First-principles data

Calculations on ScInN2 (P3m1, No. 156) (on the lattice of InGaN2) with hybrid DFT (HSE06) yield a theoretical Eg of 2.74 eV.
With hybrid DFT (HSE06), we obtain for boron nitride (BN) (F-43m, No. 216) a theoretical Eg of 5.81 eV. Experiment gives it a band gap of 6.0 eV (cubic).
With hybrid DFT (HSE06), we obtain for BaSn3I8 (R-3m) a theoretical Eg of 2.36 eV.
With DD-r2SCANH with spin-orbit coupling, we obtain for double perovskite BiNaCs2F6 a theoretical Eg of 7.60 eV.
Calculations on Cu2RaS2 (C2/m, No. 12) with hybrid DFT (HSE06) yield a theoretical Eg of 1.76 eV.
Calculations on KBiF6 (P42/mcm) with DFT (r2SCAN) yield a theoretical Eg of 3.89 eV.
With hybrid DFT (HSE06), we obtain for PdRb2H2 (I4/mmm, No. 139) a theoretical Eg of 1.75 eV.
Calculations on Hg3Tl2Ge2Se8 (C2, No. 5) with hybrid DFT (HSE06) yield a theoretical Eg of 1.72 eV.
With hybrid DFT (HSE06), we obtain for lead monosulfide (PbS) (Pm-3m, No. 221) a theoretical Eg of 0.00 eV. Measurements on PbS (Fm-3m) find a band gap of 0.41 eV (direct).
Calculations on InBN2 (P-4m2, No. 115) (-1% biaxial strain in the (110) plane) with GW (G0W0 from PBE) yield a theoretical Eg of 1.61 eV.
Calculations on Au (Fm-3m) (-2% biaxial strain in the (001) plane) with DFT (PBE) yield a theoretical Eg of 0.00 eV. When unstrained Au (Fm-3m) is measured, the band gap is 0 eV (a metal, no gap).
Calculations on germanium(II) sulfide (GeS) (R3m, No. 160) with hybrid DFT (HSE06) yield a theoretical Eg of 1.92 eV. As measured, GeS (Pnma) has a band gap of 1.8 eV (300 K).
Calculations on β-carborundum (-1% uniaxial strain along [110]) with hybrid DFT (HSE06) yield a theoretical Eg of 2.15 eV. Experiment gives unstrained SiC (3C, F-43m) a band gap of 2.2 eV (298 K).
With PBEsol+D3(BJ), we obtain for AuLi2Ge (F-43m, No. 216) a theoretical Eg of 0.00 eV.
Calculations on AlScN2 (P4/mmm, No. 123) (+2% biaxial strain in the (110) plane) with r2SCANh yield a theoretical Eg of 1.85 eV.
Calculations on Rb2W3O9(TeO3) (P31c) with hybrid DFT (HSE06) yield a theoretical Eg of 4.12 eV.
With r2SCAN+rVV10, we obtain for Hg3Se2Cl2 (I213, No. 199) a theoretical Eg of 2.22 eV. Experimentally, Hg3Se2Cl2 (I213) has a band gap of 3.2 eV (diffuse reflectance).
With PBE0, we obtain for ScAl2B5N8 (Cm) a theoretical Eg of 4.44 eV.
With r2SCAN0, we obtain for rock-salt caesium bromide a theoretical Eg of 6.61 eV. In experiments on CsBr (CsCl type, Pm-3m), the band gap is 7.3 eV (mostly low-temperature values).
Calculations on a (100)-oriented surface of IrTiO4 (Cmmm, No. 65) (12.7 Å film) with DFT (PBE) yield a theoretical Eg of 0.00 eV.
With DFT (LDA), we obtain for In2AlP3 (I-4m2) a theoretical Eg of 1.14 eV.
Calculations on GaF3 (R-3c) with GW (G0W0 from PBE) yield a theoretical Eg of 8.99 eV. As measured, it has a band gap of 9.8 eV.
With DFT (PBE), we obtain for calcite calcium carbonate a theoretical Eg of 5.11 eV.
With DFT (PBE), we obtain for Mn3Fe2OsPt4 (P4/mmm) a theoretical Eg of 0.00 eV.
With evGW0, we obtain for ZnNa2S2 (Ibam, No. 72) a theoretical Eg of 4.67 eV.
Calculations on Li5CN3 (P-6m2, No. 187) with DFT (r2SCAN) yield a theoretical Eg of 2.29 eV.
Calculations on a sheet of Fe2AsI (P4mm, No. 99) (1 layer) with HSEsol yield a theoretical Eg of 0.00 eV.
Calculations on Ni2PO4F (P-1, No. 2) with r2SCAN+U yield a theoretical Eg of 3.08 eV.
Calculations on rock-salt barium monosulfide (at 3 GPa) with PBEsol+D3(BJ) yield a theoretical Eg of 1.79 eV. In experiments on BaS (NaCl type, Fm-3m) at ambient pressure, the band gap is 3.81 eV (single crystal, 2 K, indirect, X conduction band to Gamma valence band).
With DFT (r2SCAN), we obtain for TiPtCoAl (P4mm) a theoretical Eg of 0.00 eV.
With DFT (r2SCAN), we obtain for IrLuP (Pnma, No. 62) a theoretical Eg of 0.00 eV.
Calculations on CdBa2H6 (P-3m1, No. 164) with hybrid DFT (HSE06) yield a theoretical Eg of 2.31 eV.